Calculated properties

BaIrNi2 [R-3m] | DFT (r2SCAN) | volume 21 A^3/atom
Cr3Nb2 [I4/mmm] | SevenNet-0 (machine-learned potential) | volume 14 A^3/atom
rock salt CTa | DFT (r2SCAN) | volume 11 A^3/atom [experiment: volume = 11.04 Å³/atom (diffraction)]
beta-O3Te, -3% (0001) biaxial strain | PET-MAD-S 1.6+D3(BJ) (machine-learned potential) | volume 11 A^3/atom [experiment: unstrained O3Te (R-3c): volume = 11.35 Å³/atom (diffraction)]
perovskite GeMgO3 | DFT (r2SCAN) | volume 9 A^3/atom [experiment: GeMgO3 (C2/c): volume = 10.88 Å³/atom (293 K, diffraction)]
Zr2Pd3Cu [P4mm] | DFT (r2SCAN) | volume 17 A^3/atom
Ag5Cl2F5 [P-1] | DFT (r2SCAN) | volume 17 A^3/atom
L12 AuFe3 | DFT (r2SCAN) | volume 13 A^3/atom
ScSiW [Pnma] | DFT (r2SCAN) | volume 17 A^3/atom
AcAlO4Sr [I4mm] | DFT (PBEsol) | volume 13 A^3/atom
BFe2Ni [Pnma] | DFT (r2SCAN) | volume 10 A^3/atom
CGa2LaOs2 [P4/mmm] | OFR2 | volume 16 A^3/atom